Formula & Space group & Case & measured & Method & Remark & Volume per atom [A^3/atom] \\
\hline
SnNi$_2$Sc$_5$ & #140 & - & - & r2SCAN meta-GGA & - & 20.1 \\
GdTi2Mn3 & P4/mmm & - & - & MACE-MPA-0 (machine-learned potential) & not the ground state & 16.0 \\
GaIr$_2$U$_2$ & #127 & - & - & PET-OMat-S (machine-learned potential) & - & 19.9 \\
VNpCa$_2$O$_6$ & #14 & - & - & r2SCAN meta-GGA & - & 12.6 \\
In$_2$Ni$_9$W & #123 & - & - & r2SCAN meta-GGA & - & 12.2 \\
Al$_2$CuPtTi$_2$ & #187 & - & - & r2SCAN meta-GGA & - & 14.9 \\
In$_5$PtNa & #123 & - & - & r2SCAN meta-GGA & - & 23.4 \\
V2Sn & I4/mmm & +2% biaxial strain in the (100) plane & - & DFT (PBEsol) & - & 15.7 \\
Bi$_2$AgCa & #123 & - & - & r2SCAN+rVV10 & - & 26.4 \\
ZnSn(As$_{1-x}$P$_x$)$_2$ (x = 0.104) & #122 & chemically disordered alloy & - & r2SCAN+rVV10 & - & 24.7 \\
PdSb$_2$ & #58 & - & PdSb2 (Pa-3): volume 22.45 Å³/atom (diffraction) & r2SCAN meta-GGA & - & 23.9 \\
weissbergite (TlSbS2) & P-1 & - & volume 26.66 Å³/atom (diffraction) & DFT (PBEsol) & - & 25.7 \\
CoTl$_3$Rb$_3$F$_8$ & #166 & - & - & r2SCAN+U & - & 21.7 \\
Sn$_2$Rh$_3$Y & #191 & - & - & r2SCAN meta-GGA & - & 19.3 \\
Li4Mn3Sn5O16 & Cm & - & - & r2SCAN+U & - & 11.4 \\
KAgAsCl6 & C2 & - & - & DFT (PBEsol) & - & 28.6 \\
fluoride garnet Na$_{1.5}$Li$_{1.5}$InF$_6$ & - & - & volume 12.78 Å³/atom (diffraction) & r2SCAN meta-GGA & - & 12.5 \\
BiAuTe & P3m1 & - & - & r2SCAN+rVV10 & - & 26.8 \\
MgCs$_2$Te$_2$ & #72 & - & - & r2SCAN meta-GGA & - & 45.6 \\
Na$_6$SrF$_8$ & #148 & - & - & DFT (PBEsol) & - & 14.0 \\
MoTi$_3$C$_3$ & #63 & - & - & r2SCAN meta-GGA & - & 11.2 \\
ordered Mg$_{0.5}$Hg$_{0.25}$Cd$_{0.25}$Se & #121 & - & - & r2SCAN meta-GGA & - & 27.7 \\
Zn$_4$Ta$_2$N & #174 & - & - & DFT (PBEsol) & - & 13.6 \\
AlAgSr$_2$ & #11 & - & - & r2SCAN meta-GGA & - & 32.9 \\